First-principles data

trigonal PtHf2S6 [P-3m1] was studied in rVV10, where its lowest zone-centre optic mode frequency (negative when imaginary) equals 21.86 cm-1. Within HSE06, RuAl3 [P42/mnm] is found to have a calculated band-gap energy of 0.48 eV. cubic SnSr6SiO2 [Fm-3m] was studied in optPBE-vdW, where its bulk modulus B equals 48 GPa. Within r²SCAN+U, tetragonal Fe2SrSiO5 [P4/nmm] is found to have a magnetic moment per atom of 0.00 μB/atom. Within r²SCAN+SOC, holes in rhombohedral GeSe [R-3m] (remark: The undoped crystal's own electrons and holes change the coefficient by 10 μV/K or more up to 10¹⁹ per cm³ at 300 K, up to 10²⁰ at 600 K and up to 10²⁰ at 900 K, and the second set's often at heavier doping and lower temperature too. Those values, of which some even have their sign reversed, hang on the gap, and on giving electrons and holes the same relaxation time. r2SCAN usually makes a gap too narrow. HSE06 gives these bands a gap of 0.19 eV) is found to have a Seebeck coefficient (1e+18 cm⁻³ doping, 300 K) of -93 uV/K, a Seebeck coefficient (1e+19 cm⁻³ doping, 300 K) of 16 uV/K and a Seebeck coefficient (1e+20 cm⁻³ doping, 300 K) of 81 uV/K. Within r²SCAN+rVV10, C2H4CdN8O2 [P-1] is found to have an effective mass of holes at 10° to the a-axis of 1.6 mₑ and a mh* (16° from b*) of 3.4 mₑ. orthorhombic Al9Cu2Ca3 [Immm] was studied in r2SCAN, where its R(450 nm) equals 61 %, its R(550 nm) equals 58 %, its R(633 nm) equals 61 % and its R(650 nm) equals 61 %. Within r2SCAN, orthorhombic HfO2 [Pbcn] is found to have a bandgap (r2SCAN, SOC not included) of 5.29 eV. Measurements on HfO2 (phase not stated) find a band gap of 6.0 eV. Within r²SCAN+rVV10, Rb2AgInCl6 [R-3] is found to have a me* (∥ ab) of 0.38 mₑ and an electron effective mass along [001] of 0.35 mₑ. Within r²SCAN+rVV10, C11H16Cl2N2OPdS [P-1] is found to have an electron density-of-states effective mass of 11 mₑ, an effective DOS Nc (T = 300 K) of 9.6e+20 per cm³, an energy separation to the next conduction band of 0.06 eV, a hole effective mass mh* of 17 mₑ, a density-of-states mass md* for holes of 9.5 mₑ and an effective density of states for holes at room temperature of 7.4e+20 per cm³. Within r2SCAN, rhombohedral PuPbRb2O6 [R-3m] is found to have a magnetic moment per atom of 0.00 μB/atom. cubic Rh4Cu3YO12 [Im-3] was studied in r²SCAN+U, where its partial DOS of Y 4d states at EF per eV and Y atom equals 0.020, its partial DOS of Cu 3d states at EF per eV and Cu atom equals 0.013, its partial DOS of Rh 4d states at EF per eV and Rh atom equals 0.43 and its partial DOS of O 2p states at EF per eV and O atom equals 0.12. Within PBEsol, trigonal CdLaCsCl6 [P312] is found to have an electron effective mass m* of 0.79 mₑ. Within r²SCAN with HSE06 band edges, a F-on-O substitution in tetragonal PtSm2BaO5 [P4/mbm] (2b site (0, 0, 0.5)) (remark: 4f levels left out) is found to have a charge-state transition level (+1/0) referenced to the VBM of 2.95 eV and a donor ionization energy (+1/0) of 0.95 eV. Li2O2 [P-62m] was studied in r2SCAN, where its n(O 2p) per atom summed over filled states equals 4.7 and its occupied O 2p band center relative to the valence band maximum equals -3.62 eV. monoclinic ZnAu6Cu2 [C2/m] was studied in r2SCAN, where its volume equals 15.9 A^3/atom. Within r²SCAN+rVV10, orthorhombic GaBiS3 [Ama2] is found to have a CB effective mass mn* within the layers of 0.41 mₑ, an electron density-of-states effective mass of 0.38 mₑ, an effective DOS Nc (T = 300 K) of 5.8e+18 per cm³, an energy separation to the next conduction band of 0.24 eV, a hole effective mass mh* of 1.3 mₑ and a hole effective mass parallel to the layers of 1.1 mₑ. Within PET-MAD-S 1.6 (machine-learned potential), Be2Zn2SeTe3 [Cm] is found to have a bulk modulus B of 54 GPa. Within r2SCAN, rhombohedral PtCaF6 [R-3] is found to have a mean phonon frequency ⟨ω⟩ for Ca atoms of 221 cm-1, a mean phonon frequency ⟨ω⟩ for Pt atoms of 193 cm-1 and a mean phonon frequency ⟨ω⟩ for F atoms of 318 cm-1. Within r2SCAN, monoclinic Ga2ZnPdMg [P21/m] is found to have a R(450 nm) of 66 %, a R(550 nm) of 61 %, a R(633 nm) of 64 % and a R(650 nm) of 65 %. glassy 29.1Sc2O3·28.3Al2O3·42.5HfO2 was studied in r²SCAN+rVV10 (remark: a learned potential made the glass), where its mass density ρm equals 5.374 g/cm3, its Young's modulus E equals 139.484 GPa, its average cation coordination number equals 5.561, its avg. bond length equals 2.015 Å and its formation energy relative to the pure elements equals -3.579 eV atom⁻¹. An Ag vacancy defect in tetragonal AlHg2AgS4 [I-42m] was studied in r²SCAN with HSE06 band edges (remark: further charges may be stable), where its charge-state transition level (+1/−1) referenced to the VBM equals 0.35 eV and its charge-state transition level (+1/−1) under the CBM equals 1.22 eV. cubic Sc2Fe2O7 [Fd-3m] was studied in r²SCAN+U, where its magnetic moment per atom equals 0.73 μB/atom. monoclinic AgGeF5 [C2/c] was studied in r2SCAN, where its average Bader volume of Ag equals 19.5 Å3, its average Bader volume of Ge equals 5.5 Å3 and its average Bader volume of F equals 13.8 Å3. tetragonal CuAg2TeSe4 [I-4] was studied in r²SCAN+rVV10, where its ε2 at 3 eV excluding the intraband (Drude) term equals 6.9 and its ε2 at 5 eV excluding the intraband (Drude) term equals 5.5. Within r²SCAN with HSE06 band edges, a F-on-O substitution in trigonal Zn2SrBaO2Se2 [P3m1] (Wyckoff position 1c at (2/3, 1/3, 0.45), chemical potential limit giving the lowest defect formation energy) (remark: further charges may be stable) is found to have an E_f(q = +1, EF = E_VBM) of -1.43 eV and an E_f(q = -1, EF = E_VBM) of 4.89 eV. Within r²SCAN+rVV10, orthorhombic SnScAuSe3 [Pnma] is found to have an energy above the convex hull of 116 meV/atom, a cohesive energy (E_coh) of 4.16 eV atom⁻¹, a mass per unit volume of 6.72 g/cm3 and a ΔHf (incl. SOC) of -0.888 eV atom⁻¹. The (01-1) surface of Au2SnF8 [P-1] (ending in F over F and F, from the bulk band edges) was studied in HSE06, where its conduction band minimum below the vacuum level equals 6.87 eV. C15 Pt2La was studied in r2SCAN, where its unscreened plasma frequency equals 3.1 eV, its root-mean-square Fermi velocity equals 0.50 ×10⁶ m/s, its ω_log equals 9.3 meV, its α²F(ω)/ω-weighted RMS phonon energy equals 11 meV, its EPC constant λ × second moment of the phonon energy ⟨ω²⟩ equals 26 meV² and its phonon energy at 50% of the integrated e-ph coupling strength λ equals 8.7 meV. monoclinic HgCuPO4 [C2/m] was studied in r2SCAN, where its electron effective mass m* equals 5.00 mₑ. defect chalcopyrite In2CdTe4 (under an applied pressure of 2 GPa) was studied in vdW-DF3-opt2, where its volume equals 33.1 A^3/atom. In the lab, In2CdTe4 (I-4) at ambient pressure shows a volume of 34.10 Å³/atom (diffraction). orthorhombic SnCu2SiO6 [Pmm2] (shear strain of +2.25% between the [100] and [010] directions) was studied in PBEsol+DMFT (remark: not the ground state), where its largest long-lived d-shell local moment in the paramagnetic state equals 0.858 μ_B and its largest instantaneous d-electron local moment equals 0.941 μ_B.